DFT results

| formula | symmetry | case | theory | remark | result | lab value |
|---|---|---|---|---|---|---|
| BiZnSrH | P3m1, no. 156 | - | HSE06 | - | computed least direct gap 1.11 eV | - |
| MgPbS2 | P4/mmm | - | GGA-PBEsol | - | transverse speed of sound in a polycrystal 2.603 km/s; elastic Debye temperature 306.3 K | - |
| VCo₂Ge | Fm-3m, no. 225 | - | r²SCAN | - | density 8.55 g/cm³; energy above competing phases 37 meV/atom; cohesive energy 4.74 eV/atom; states at Fermi level 0.73 per eV per atom | - |
| K₂HfB₂O₆ | P2₁/m, no. 11 | - | HSE06, on the structure from r2SCAN | - | electronic permittivity in HSE06 2.70 | - |
| ordered InTe₀.₅Se₀.₅ | P6₃mc, no. 186 | 2D sheet, 2 monolayers | r2SCAN+D3(BJ) | - | cleavage energy 0.3 J/m2 | - |
| ZrSiC₂ | P3m1, no. 156 | uniaxial [11-20] strain of -1.2% | GGA-PBEsol | - | volume 13 Å³/atom | - |
| cubic sodium selenoantimonate | - | - | PET-OMat-S (machine-learned potential) | - | volume 27 Å³/atom | volume = 26.38 Å³/atom (diffraction) |
| NbYB₄ | P6/mmm, no. 191 | - | r²SCAN | - | phonon-limited resistivity at 300 K 8 μΩ cm | - |
| ScLi₄F₇ | F-43m, no. 216 | - | r²SCAN | - | formation energy -3.5 eV/atom | - |
| Rb3TlY2O6 | C2/m | - | r²SCAN | - | formation energy -2.3 eV/atom | - |
| AgCu2Sn | P-6m2 | In substituting for Sn, 1 in 8 | r²SCAN | - | density of states within about 0.4 eV of the Fermi level 0.388 states/eV per atom | - |
| CoMn | Pm-3m, no. 221 | transition: Curie | PBE linear response, mean field | - | mean-field Curie temperature by linear response 960 K | - |
| KBe2(BO3)F2 | R32 | - | PBE0 | - | band gap by PBE0 8.91 eV | optical gap = 8.43 eV (UV absorption edge) |
| BaMg2P2 | P-3m1 | - | GGA-PBEsol | - | formation energy -1.0 eV/atom | - |
| HfTaTi2N4 | I-4m2 | - | GGA-PBEsol | - | density of states within about 0.2 eV of the Fermi level 0.410 states/eV per atom; shear modulus (Hill average) 182.4 GPa; Young's modulus (Hill average) 456.6 GPa; elastic constant C11 689.5 GPa; elastic constant C12 114.5 GPa; elastic constant C13 122.1 GPa | - |
| ordered Zr₀.₅Ti₀.₅O₂ | C2/m, no. 12 | (110) surface, slab thickness = 3.7 Å | PET-OMAD-S (machine-learned potential) | - | surface energy 0.7 J/m2 | - |
| GaEuBS₄ | Ama2, no. 40 | - | r²SCAN | - | formation energy -1.2 eV/atom | - |
| CsCl-type ZnY | - | - | r²SCAN | - | phonon-limited resistivity at 300 K along the best direction in r2SCAN 38.64 μΩ cm | - |
| BiCa₂TlTe₄ | Cmmm, no. 65 | - | r2SCAN+rVV10 | - | density 6.25 g/cm³; energy above competing phases 14 meV/atom; cohesive energy 3.54 eV/atom | - |
| sodium orthoniobate | R3m, no. 160 | - | r²SCAN | - | volume 14 Å³/atom | Na3NbO4 (C2/m): volume = 12.25 Å³/atom (300 K, diffraction) |
| InBPSb | P3m1, no. 156 | - | PET-OMAD-S (machine-learned potential) | - | lowest optical phonon at the zone centre (negative if imaginary) 69.74 cm⁻¹; mean lattice thermal conductivity at 300 K 24.82 W/(m K); lattice thermal conductivity across the c axis at 300 K 28.34 W/(m K); lattice thermal conductivity along the c axis at 300 K 17.77 W/(m K); mean lattice thermal conductivity at 300 K with a single isotope of each element 25.28 W/(m K) | - |
| zinc germanium nitride | R-3m, no. 166 | - | GGA-PBEsol | without LO-TO splitting | highest zone-center phonon frequency 629 cm-1 | ZnGeN2 (Pna21): highest zone-centre phonon = 785.9 cm⁻¹ (single crystal, polarized micro-Raman) |
| Hg₄SbB₃O₁₀ | Cm, no. 8 | - | HSE06@PBE | - | computed smallest direct gap 2.985 eV | - |
| TaNbRu2 | P4/mmm | - | r²SCAN | - | resistivity times mean free path, ρλ (in the basal plane) 8.146 10⁻¹⁶ Ω m²; resistivity times mean free path, ρλ (along c) 7.688 10⁻¹⁶ Ω m² | - |